Calculated properties

C18H14N2O3 (P-1)
functional: hybrid DFT (HSE06)
calculated direct band gap: 3.48 eV
calculated band gap with SOC: 3.47 eV

Ga2In2BAs5 (11-20) (R3m), slab thickness = 4.0 Å
functional: DFT (r2SCAN)
conduction band minimum below the vacuum level: 3.68 eV

AlPtNiSc (F-43m)
functional: DFT (r2SCAN)
Ni-site μ_spin magnitude (incl. SOC): 0.46 μB

BaMg30CrO32 (P4/mmm)
functional: r2SCAN+U
atomic volume: 9.8 Å3/atom

Ba2NAt (R-3m)
functional: r2SCAN+rVV10
VB1–VB2 splitting: 0.25 eV

4H-carborundum, diffusion of Si-site B via Si vacancies, net charge 0, unpaired electrons: 1
functional: DFT (r2SCAN)
remark: this method missed its lab check
migration barrier in the (0 0 1) plane: 6.41 eV

Sb2Si3O9 (P6_3/m), at 300 kelvin
functional: r2SCAN+rVV10
ω at 50% κ_ph accumulation: 47 cm-1
ω at 90% κ_ph accumulation: 183 cm-1

CrPd6Te (P4/mmm)
functional: DFT (r2SCAN)
shortest Cr–Pd distance: 2.75 Å
shortest Pd–Pd distance: 2.75 Å
shortest Pd–Te distance: 2.81 Å

ScSbS3 (Pna2_1)
functional: r2SCANh
calculated energy band gap: 2.18 eV

BaCa2P2 (P-3m1), at 600 K
functional: r2SCAN+rVV10
lattice thermal conductivity κ_L: 2.1 W/m·K
lattice thermal conductivity κ_pure of isotopically pure material: 2.1 W/m·K
phonon thermal conductivity κ_ph in grains of size 100 nm: 1.5 W/m·K
phonon thermal diffusivity: 1.5 mm²/s
C_V: 1.33 MJ/(m³ K)
anharmonic linewidth/frequency (heat-capacity-weighted, %): 3.5

Sr4As2O(110) (I4/mmm)/Rb2Se3(110) (Cmc2_1) interface
functional: r2SCAN+rVV10 with HSE06 band edges
ΔE_v (Sr4As2O relative to Rb2Se3): 1.07 eV
ΔE_c (Sr4As2O relative to Rb2Se3): 1.27 eV

BiPaTe4 (P2/m)
functional: r2SCAN+rVV10
formation energy from the elements: -0.62 eV/atom

NpCs2Br8 (C2/m)
functional: r2SCAN+rVV10
formation energy from the elements: -1.49 eV/atom

ZnIr2B2 (I4/mmm)
functional: PBEsol with spin–orbit coupling
ρ_a(300 K): 10 uOhm cm
resistivity parallel to c at 300 K: 97 uOhm cm

zirconium monotelluride (I4_1md)
functional: DFT (r2SCAN)
atomic volume: 24.3 Å3/atom
experiment: ZrTe (P-6m2): volume = 23.68 Å³/atom (diffraction)

AgNiSO4F (P-1)
functional: r2SCAN+U
splitting between the top valence band and the next same-spin band: 0.00 eV

Ba2SrAs2O8 (R-3m)
functional: DFT (r2SCAN)
shortest As–O distance: 1.67 Å
shortest Ba–O distance: 2.51 Å
shortest Sr–O distance: 2.66 Å

Hg2O4N (P2_1/c)
functional: r2SCAN+rVV10
modulus of elasticity in shear: 11.6 GPa
modulus of elasticity in tension: 32.0 GPa
Poisson coefficient: 0.38
mass per unit volume: 7.75 g/cm³
bulk modulus −V(∂P/∂V): 37.6 GPa
elastic anisotropy (universal index): 1.5

Sc3S4 (C2/m)
functional: DFT (r2SCAN)
magnetic moment: 0.00 μB/atom

Y6Al2CN (Fm-3m)
functional: DFT (r2SCAN)
interband imaginary permittivity ε″ at 3 eV: 13
interband imaginary permittivity ε″ at 5 eV: 5.3

FeTl4Cl6 (Cc)
functional: r2SCAN+U+rVV10
atomic volume: 28.3 Å3/atom

Ho2SiO5 (P21/c), at 600 K
functional: DFT (r2SCAN)
lattice thermal conductivity κ_L in the a direction: 1.4 W/m·K
b-axis lattice thermal conductivity: 1.8 W/m·K
κ_ph ∥ c: 1.8 W/m·K

ordered Li2BaGe0.5Si0.5 (Pmm2)
functional: DFT (r2SCAN)
formation energy from the elements: -0.41 eV/atom

ScIn5S4 (P-3)
functional: r2SCAN+rVV10
mass per unit volume: 4.79 g/cm³
energy relative to competing phases: 57 meV atom⁻¹
cohesive energy per atom: 3.82 eV/atom
DOS(E_F): 0.14 per eV per atom

Ta5Mn4Fe (P4/mmm)
functional: DFT (r2SCAN)
volume scaling exponent of the magnetic moment: 2.50
bulk modulus −V(∂P/∂V): 245 GPa

C10H26Cl2N6NiO8 (P-1)
functional: r2SCAN+rVV10
energy above hull (E_hull): 104 meV atom⁻¹
cohesive energy per atom: 4.30 eV/atom
mass per unit volume: 1.72 g/cm³

AlCu2La2 (P4/mbm)
functional: DFT (r2SCAN)
Cu quadrupolar coupling magnitude: 35.4 MHz
highest zero-field quadrupole resonance frequency of the Cu nuclei: 17.8 MHz
principal EFG component V_zz at the Al site: 1.25 ×10²¹ V/m²
η of the EFG at Al: 0.00
Al quadrupolar coupling magnitude: 4.44 MHz
highest zero-field quadrupole resonance frequency of the Al nuclei: 1.33 MHz

HfGaTe (P4/nmm)
functional: DFT (r2SCAN)
C11: 163 GPa
C12: 81.5 GPa
C13: 59.3 GPa
C33: 121 GPa
C44: 67.2 GPa
C66: 96.2 GPa

cobalt orthotellurate (C2/c)
functional: r2SCAN+U
splitting between the top valence band and the next same-spin band: 0.00 eV

HgAg2SiS4 (I-42m)
functional: DFT (r2SCAN)
mass per unit volume: 5.30 g/cm³
energy relative to competing phases: 10 meV atom⁻¹

AlHfFe2 (Fm-3m)
functional: DFT (r2SCAN)
volume scaling exponent of the magnetic moment: 1.69
bulk modulus −V(∂P/∂V): 118 GPa

P63/m Nb3Te4(10-10) on R-3m B(01-12)
functional: r2SCAN+rVV10
minimum interfacial distance: 2.23 Å
interface dipole barrier: -0.89 eV